HSE06 predicts that a substitutional molybdenum impurity at the titanium site (Mo_{Ti}) in Hf2 In1 N1 Ti1 [P4/mmm] (sublattice concentration 1/6) (remark: doubtful: it includes the strain energy of another functional's geometry) has a ΔE_sub of 1.0 eV. r2SCAN+rVV10 predicts that Ir2 Sc4 Sn4 Zn3 [P4̄3m] has a ρ_calc of 7.92 g cm⁻³, an E_compound − E_competing phases of 122 meV/atom, a cohesive energy E_c of 4.45 eV atom⁻¹ and a N(E_F) of 0.45 per eV per atom. a learned potential, harmonic, on a structure that the potential relaxed and DFT didn't gives C1 O3 Sr1 [P6̄2c] a lowest Γ-point optical phonon frequency from a machine-learned potential (negative if imaginary) of 34 cm^-1, a highest Γ-point phonon frequency without LO-TO splitting (machine-learning potential) of 1451 cm^-1, a lowest phonon frequency at cell-doubling wavevectors from a machine-learning potential (negative if imaginary) of -61 cm^-1, an imaginary soft-mode frequency from an ML potential (most negative value, 0 if none) of -67 cm^-1 and a phonon ω_max (MLIP) of 1573 cm^-1. When C1 O3 Sr1 (Pnma) is measured, the highest zone-centre phonon is 1546 cm⁻¹ (298 K, Raman spectroscopy). r2SCAN predicts that Al1 In1 N2 [Pmc2₁] has a mean CLTE (1000 K) of 5.8 ppm/K and a mean CLTE (1300 K) of 6.0 ppm/K. r2SCAN+rVV10 predicts that Ag2 Cd1 S4 Sn1 [I4̄2m] has a largest phonon frequency in the Brillouin zone of 359 cm^-1, a highest LO phonon frequency at Γ of 357 cm^-1, an average phonon frequency ⟨ω⟩ of 170 cm^-1, a Debye temperature from the mean phonon frequency of 327 K, a largest gap in the vibrational density of states (VDOS) of 66 cm^-1 and a zero-point energy correction of 31.7 meV/atom. DSH predicts that a substitutional rhodium impurity at the tantalum site (Rh_{Ta}) in M-type GdTaO₄ [C2/c] (sublattice concentration 1/4) has a calculated HOMO-LUMO energy gap ΔE_HL of 2.811 eV, a total magnetic moment per cell of 30 μ_B and a highest spin magnetic moment among all atomic sites of 6.987 μ_B. r2SCAN gives As4 Hf1 Ni1 Pd3 Ti1 Zr1 [Pm] a product of resistivity and electron mean free path along the least favourable axis of 313 ×10⁻¹⁶ Ω m². r2SCAN gives Ge5 Nb4 Pt5 [I4̄] a closest Nb–Pt contact distance of 2.55 angstrom and a closest Pt–Ge contact distance of 2.57 angstrom.